First-principles data

Within r2SCAN+rVV10, SrLaAsTe [R3m] is found to have an isochoric specific heat at 298 K of 0.226 J/(g K).
CoCO3 [R-3c] was studied in r2SCAN+U, Reuss's bound, as under hydrostatic pressure, where its bulk modulus equals 128 GPa. In the lab, it shows a bulk modulus of 125 GPa (calcite structure, powder, 300 K, high-pressure energy-dispersive XRD).
CoIrSi [P63/mmc] was studied in PBEsol, where its energy of formation equals -0.5 eV/atom.
Within B3LYP, neutral antisite Mo on the W sublattice (next to 6 S) in ordered W₀.₅Mo₀.₅SSe [P6̄m2] (36-atom simulation cell) is found to have a calculated widest gap near the Fermi level of 1.260 eV and a calculated gap between filled and empty levels of 1.260 eV. Experimentally, W0.5Mo0.5SSe (alloy, P63/mmc) has an optical gap of 1.74 eV (nanostructure, UV-Vis absorbance).